formula & symmetry & case & method & remark & result & experimental value \\
\hline
CaNiSn2 & Cmcm, no. 63 & - & r2SCAN & - & magnetic moment per atom 0.00 Bohr magnetons per atom & - \\
Cs3NbH8 & Cm, no. 8 & - & HSE06 & - & computed bandgap 3.64 eV & - \\
beta-NiUO4 & - & temp. 300 K & r2SCAN+U & - & phononic part of the thermal conductivity for heat flow along the crystallographic a axis 7.3 W m-1 K-1; lattice thermal conductivity along the b axis 7.3 W m-1 K-1; κL along c 5.9 W m-1 K-1 & - \\
MoSeS & R3m, no. 160 & - & r2SCAN+rVV10 & - & layer thickness z_max − z_min from atomic coordinates 3.21 Å; strain ε of the layer when freed from the bulk 0.0 %; interlayer d-spacing of the bulk 6.36 Å; minimum interatomic separation between neighbouring layers 3.66 Å & - \\
Ti3AlC2 & P63/mmc & - & r2SCAN & - & lattice constant a 3.069 Å; unit cell dimension c 18.631 Å & a = 3.06, c = 18.66 Å (powder, X-ray diffraction) \\
Sr3AlAs3 & Cmce & interstitial Sr, in the growth that favours it most & r2SCAN+rVV10 with HSE06 band edges & further charges may be stable & ΔEf(q = +2) with the Fermi energy at the VBM 1.05 eV; ΔEf(q = +1) with the Fermi energy at the VBM 2.51 eV; ΔEf(q = 0) with the Fermi energy at the VBM 4.06 eV & - \\
Ca4Cu5O10 & Cmme & - & r2SCAN & - & electron DOS effective mass 3.4 mₑ; CB effective density of states at 300 K 1.6e+20 cm^-3; ΔE to next CB (same spin) 0.00 eV; hole effective mass 3.3 mₑ; density of states effective mass of holes 7.8 mₑ; valence band effective density of states Nv at 300 K 5.4e+20 cm^-3 & - \\
RbHgCrF6 & P312, no. 149 & - & r2SCAN+U & - & formation energy per atom -2.59 eV atom⁻¹ & - \\
Ta5Ru6Rh & Immm, no. 71 & - & r2SCAN & - & unscreened intraband plasma energy 3.08 eV; minimum Drude plasma frequency over polarization directions 2.59 eV; lowest plasmon energy ħω_pl 15.33 eV; solar absorptance at zero transmittance 43 %; T_vis of a 10 nm film 12 %; width of the hyperbolic region 0.00 eV & - \\
FeNi6 & Immm & - & MS-PBEl & - & magnetic moment per atom 1.01 Bohr magnetons per atom & - \\
Ca2PtIrO6 & C2/m, no. 12 & - & r2SCAN & - & incompressibility 175 GPa & - \\
SrPdPtIn & R3m, no. 160 & - & r2SCAN & - & plasma energy ħω_p 5.25 eV; vF,rms 7.61 ×10⁵ m/s; bulk resistivity × electron mean free path 14.4 ×10⁻¹⁶ Ω m²; minimum plasma energy ħω_p 3.07 eV; largest principal value of ωp 6.05 eV; ρλ product along the best axis 11.4 ×10⁻¹⁶ Ω m² & - \\
RbCaI3 & Pnma, no. 62 & - & HSE06 & - & computed bandgap 4.53 eV & - \\
Ho3Pt4 & R-3, no. 148 & - & r2SCAN & - & elastic shear modulus 33.8 GPa; Young's modulus 93.3 GPa; Poisson's ratio 0.38; crystal density 15.1 g/cm^3; bulk modulus of elasticity 128 GPa; universal anisotropy index A^U 0.36 & - \\
Sr2Co(BO3)2 & C2/m & (11-2) surface, ending in O over O and Sr, from the bulk band edges & r2SCAN+U & - & CBM depth below vacuum 1.59 eV & - \\
LaPtP & P6_3/mmc, no. 194 & - & r2SCAN & - & spectral reflectance R(λ) at 450 nm 39 %; spectral reflectance R(λ) at 550 nm 37 %; spectral reflectance R(λ) at 633 nm 41 %; spectral reflectance R(λ) at 650 nm 42 % & - \\
Mo7SiS16 & Cm, no. 8 & temperature: 300 & self-consistent phonons (a learned potential corrected by r2SCAN+D4, on DFT's structure as the potential relaxed it when warm) & - & static SCPH frequency of the lowest zone-center optical mode at 300 K using an r2SCAN-corrected MLIP 99 1/cm; degree of anharmonicity at 300 K with zero-point vibrations included (SCPH, ML potential corrected to r2SCAN) 0.16; equilibrium volume at 300 K (SCPH, r2SCAN-corrected MLIP) 18.29 A^3/atom; vibrational contribution to the free energy at 300 K by SCPH with an interatomic potential corrected to the r2SCAN level 22.6 meV/atom & - \\
NbNiAl & I4mm, no. 107 & - & r2SCAN & - & average Bader volume per Nb atom 16.2 Å³; average Bader volume per Ni atom 16.7 Å³; average Bader volume per Al atom 9.2 Å³ & - \\
LaOCl(001) on hexagonal CdS(10-10) & - & - & r2SCAN+rVV10 with HSE06 band edges & - & barrier height for holes going from LaOCl to CdS -1.30 eV; barrier height for electrons going from CdS to LaOCl 2.11 eV & - \\
Y2NiPt2 & Immm, no. 71 & - & r2SCAN & - & magnetic moment per atom 0.08 Bohr magnetons per atom & - \\
C14H6N2O4 & P-1, no. 2 & - & r2SCAN+rVV10 & - & formation energy per atom -0.31 eV atom⁻¹ & - \\
MnGaIO6 & P-31c, no. 163 & - & r2SCAN & - & formation energy per atom -1.20 eV atom⁻¹ & - \\
SrBi2Ta2O9 & Aea2, no. 41 & positive charge carriers (holes) & r2SCAN + spin-orbit coupling & - & Seebeck coefficient (1e+18 cm⁻³ doping, 300 K) 748 uV/K; Seebeck coefficient (1e+19 cm⁻³ doping, 300 K) 550 uV/K; Seebeck coefficient (1e+20 cm⁻³ doping, 300 K) 353 uV/K; Seebeck coefficient (1e+21 cm⁻³ doping, 300 K) 161 uV/K & - \\
CuZn3InS5 & P1, no. 1 & substitutional Al on the Zn site (Al_{Zn}), 1a (0.0, 0.2, 0.4) & r2SCAN with HSE06 band edges & - & donor level (+1/0) above Ev 2.14 eV; donor level (+1/0) below Ec 0.03 eV & - \\
Cu2MgSnTe4 & I-42m & - & r2SCAN + spin-orbit coupling & The undoped crystal's own electrons and holes change the coefficient by 10 μV/K or more up to 10¹⁹ per cm³ at 600 K and up to 10²⁰ at 900 K, and the second set's often at heavier doping and lower temperature too. Those values, of which some even have their sign reversed, hang on the gap, and on giving electrons and holes the same relaxation time. r2SCAN usually makes a gap too narrow. HSE06 gives these bands a gap of 0.75 eV & relaxation-time-normalized electrical conductivity of the undoped crystal parallel to the a axis at 300 K 0.010 ×10¹⁸ per Ω m s; relaxation-time-normalized electrical conductivity of the undoped crystal parallel to the a axis at 600 K 0.37 ×10¹⁸ per Ω m s; relaxation-time-normalized electrical conductivity of the undoped crystal parallel to the a axis at 900 K 1.6 ×10¹⁸ per Ω m s; ratio of c-axis electrical conductivity to relaxation time at 300 K without doping 0.0095 ×10¹⁸ per Ω m s; ratio of c-axis electrical conductivity to relaxation time at 600 K without doping 0.32 ×10¹⁸ per Ω m s; ratio of c-axis electrical conductivity to relaxation time at 900 K without doping 1.3 ×10¹⁸ per Ω m s & - \\
BaTi(PO4)2 & C2/m & holes & HSE06 + spin-orbit coupling & - & Seebeck coefficient (1e+18 cm⁻³ doping, 600 K) 762 uV/K; Seebeck coefficient (1e+19 cm⁻³ doping, 600 K) 564 uV/K; Seebeck coefficient (1e+20 cm⁻³ doping, 600 K) 366 uV/K; Seebeck coefficient (1e+21 cm⁻³ doping, 600 K) 172 uV/K & - \\
Ni2Pd & I4/mmm, no. 139 & - & r2SCAN & - & average energy of a set of vacancies 1.29 eV & - \\
K3La3ZrS8 & R-3m & - & r2SCAN+rVV10 & - & Vzz at the K nucleus -1.54 ×10²¹ V/m²; quadrupole asymmetry parameter for potassium 0.19; modulus of the potassium nuclear quadrupole coupling e²Qq/h 2.25 MHz; max. NQR freq. (K) 1.13 MHz; Vzz at the La nucleus 8.65 ×10²¹ V/m²; quadrupole asymmetry parameter for lanthanum 0.20 & - \\
a-Si–B–N (36 at.% Si, 26 at.% B and 38 at.% N, mass density 2.853 g cm⁻³) & - & - & r2SCAN+rVV10 & a learned potential made the glass & Young's modulus 220.006 GPa; mean bond length 1.789 Å; formation energy E_f -0.539 eV atom⁻¹; hydrostatic pressure P 7.387 GPa & - \\
TiV5W6 & Immm & - & r2SCAN & - & resistivity–mean free path product along the worst axis 8.02 ×10⁻¹⁶ Ω m² & - \\
Na2InMoF8 & Cmmm, no. 65 & - & r2SCAN+U & - & magnetic moment per atom 0.25 Bohr magnetons per atom & - \\
monolayer BiOI supported on Ga(010) & - & - & r2SCAN+rVV10 & - & work of separation without relaxation 0.263 J/m^2; sheet-to-surface distance 3.494 Å; work function Φ of the contact 4.889 eV & - \\